Experiment gives Pt3Cr (Pm-3m) an ordered moment of 2.22 μB (for Cr, 300 K, ordered alloy).
Task: estimate the BEEF-vdW result for L12 Pt3Cr.
Answer: density of electronic states g(E) within roughly 0.4 eV on either side of the Fermi level 1.099 states/eV per atom, spin polarization around the Fermi energy 58.36 % and maximum spin magnetic moment on a single atom 2.722 μ_B

Task: estimate the MVS result for PtRu (Pmma, #51).
Answer: density of electronic states g(E) within roughly 0.4 eV on either side of the Fermi level 1.434 states/eV per atom

Task: estimate the r2SCAN+rVV10 result for Ta2Zr2SiGe (Imma, #74).
Answer: density of electronic states g(E) within roughly 0.4 eV on either side of the Fermi level 0.423 states/eV per atom

Q: What does PBEsol give for InCa3O (Pm-3m, #221)?
A: The density of electronic states g(E) within roughly 0.4 eV on either side of the Fermi level is 0.555 states/eV per atom.

Task: estimate the AM05 result for a cobalt substitutional (Co_Cu) in fcc copper (12.5% Co doping).
Answer: density of electronic states g(E) within roughly 0.4 eV on either side of the Fermi level 0.767 states/eV per atom, spin polarization around the Fermi energy -52.48 %, net spin magnetic moment per cell 0.976 μ_B and maximum spin magnetic moment on a single atom 1.044 μ_B

Task: estimate the PBEsol result for CdB2C2 (Pnnm, #58).
Answer: density of electronic states g(E) within roughly 0.4 eV on either side of the Fermi level 0.106 states/eV per atom and largest normal-mode wavenumber at the simulation cell's Brillouin-zone center 1114 cm-1

Task: estimate the HSE06 result for Nb2TaHf9O3 (P-3m1, #164).
Answer: density of electronic states g(E) within roughly 0.4 eV on either side of the Fermi level 0.392 states/eV per atom

Task: estimate the mTASK result for calcium at the strontium position (Ca_Sr) (18-fold site) in Al8InSr5 (R-3m, #166) (1 of 20 replaced).
Answer: density of electronic states g(E) within roughly 0.4 eV on either side of the Fermi level 0.342 states/eV per atom

Task: estimate the HSE06 result for cadmium at the silver position (Cd_Ag) (site 2 of 2) in SnAg3Se4 (I-42m, #121) (1 of 12 replaced).
Answer: density of electronic states g(E) within roughly 0.4 eV on either side of the Fermi level 0.440 states/eV per atom

Q: What does HISS give for Sc substituting for Zr (next to 12 Al and 4 Zr) in YZr3Al8 (R3m) (1 in 12)?
A: The density of electronic states g(E) within roughly 0.4 eV on either side of the Fermi level is 0.292 states/eV per atom.

Q: What does BEEF-vdW give for Zr4Ir4FeCoNi2Al4 (I-42m)?
A: The density of electronic states g(E) within roughly 0.4 eV on either side of the Fermi level is 0.496 states/eV per atom, the spin polarization around the Fermi energy is 24.04 % and the maximum spin magnetic moment on a single atom is 1.085 μ_B.

Task: estimate the r²SCAN result for Pb3Si4 (R-3m, #166) (same cell size and shape as Sn3Si4).
Answer: density of electronic states g(E) within roughly 0.4 eV on either side of the Fermi level 0.102 states/eV per atom

When Ga4Mn (Im-3m) is measured, the ordered moment is 0.8 μB (cubic PtHg4 type, for Mn, 1.5 K, neutron powder diffraction).
Task: estimate the PBEsol+SOC result for Ga4Mn (Im-3m, #229).
Answer: density of electronic states g(E) within roughly 0.4 eV on either side of the Fermi level 0.410 states/eV per atom, maximum spin magnetic moment on a single atom 1.143 μ_B and highest atom-resolved orbital moment m_L in absolute value 0.005 μ_B

Q: What does AM05 give for silver at the niobium position (Ag_Nb) (5-fold site) in Nb5Ba2O9 (P4/mmm, #123) (1 of 10 replaced)?
A: The density of electronic states g(E) within roughly 0.4 eV on either side of the Fermi level is 0.147 states/eV per atom.

Q: What does LDA give for K substituting for Sr in SrRuRhP2 (I-4m2) (1 in 5)?
A: The density of electronic states g(E) within roughly 0.4 eV on either side of the Fermi level is 0.313 states/eV per atom.

Q: What does SCAN give for Ti6O (P-31c, #163)?
A: The density of electronic states g(E) within roughly 0.4 eV on either side of the Fermi level is 0.761 states/eV per atom.

Q: What does BEEF-vdW give for Ga4Pt3RuY2 (P-4m2, #115)?
A: The density of electronic states g(E) within roughly 0.4 eV on either side of the Fermi level is 0.521 states/eV per atom.

Task: estimate the PBEsol result for RuTiSr2O6 (P4/mmm, #123) (ordering with P4/mmm symmetry, 67% of pairs unlike).
Answer: density of electronic states g(E) within roughly 0.4 eV on either side of the Fermi level 0.358 states/eV per atom

Task: estimate the mBEEF result for bromine at the sulfur position (Br_S) in WC-type hafnium monosulfide (P-6m2, #187) (1 of 18 replaced).
Answer: density of electronic states g(E) within roughly 0.4 eV on either side of the Fermi level 0.242 states/eV per atom

Experimentally, Mn3GaC (Pm-3m) has an ordered moment of 1.8 μB (for Mn, in the antiferromagnetic state, by neutron diffraction).
Q: What does r²SCAN give for Mn3GaC (R-3m)?
A: The density of electronic states g(E) within roughly 0.4 eV on either side of the Fermi level is 0.486 states/eV per atom, the spin polarization around the Fermi energy is -32.80 % and the maximum spin magnetic moment on a single atom is 3.142 μ_B.

Task: estimate the PBEsol result for AlLa (Cmcm, #63).
Answer: density of electronic states g(E) within roughly 0.4 eV on either side of the Fermi level 0.696 states/eV per atom

Q: What does HLE17 give for Au5Pt5Ba2 (Pmmm, #47)?
A: The density of electronic states g(E) within roughly 0.4 eV on either side of the Fermi level is 0.305 states/eV per atom.

Q: What does HISS give for Fe13Ge3 (Pm-3m)?
A: The density of electronic states g(E) within roughly 0.4 eV on either side of the Fermi level is 0.323 states/eV per atom, the spin polarization around the Fermi energy is -31.52 % and the maximum spin magnetic moment on a single atom is 3.256 μ_B.

Task: estimate the r2SCAN+SOC result for germanium at the indium position (Ge_In) in AlInLa (P31m, #157) (1 of 9 replaced).
Answer: density of electronic states g(E) within roughly 0.4 eV on either side of the Fermi level 0.546 states/eV per atom

Task: estimate the HSE06 result for La8AsTe4S3 (R-3m, #166).
Answer: density of electronic states g(E) within roughly 0.4 eV on either side of the Fermi level 0.337 states/eV per atom

Task: estimate the r²SCAN result for Cr3WNb4N4 (P4mm, #99).
Answer: density of electronic states g(E) within roughly 0.4 eV on either side of the Fermi level 0.340 states/eV per atom

Task: estimate the HSE06 result for Cu2HgGeTe4 (Ama2).
Answer: density of electronic states g(E) within roughly 0.4 eV on either side of the Fermi level 0.250 states/eV per atom

Q: What does r²SCAN give for Ru2GeSi (Fm-3m)?
A: The density of electronic states g(E) within roughly 0.4 eV on either side of the Fermi level is 0.172 states/eV per atom.

Q: What does HSE06 give for Si substituting for Ga in Co2Ga2Sn (P-3m1) (8.33% Si)?
A: The density of electronic states g(E) within roughly 0.4 eV on either side of the Fermi level is 0.422 states/eV per atom.

Task: estimate the PBEsol result for silicon at the aluminum position (Si_Al) in Al2Pt3Zr (P63/mmc, #194) (1 of 12 replaced).
Answer: density of electronic states g(E) within roughly 0.4 eV on either side of the Fermi level 0.427 states/eV per atom

Q: What does HSE06 give for Ga3Co4Mg (R-3m, #166)?
A: The density of electronic states g(E) within roughly 0.4 eV on either side of the Fermi level is 0.199 states/eV per atom.

Task: estimate the r2SCAN+D3(BJ) result for MgAuIn (F-43m) (remark: doubtful).
Answer: density of electronic states g(E) within roughly 0.4 eV on either side of the Fermi level 0.414 states/eV per atom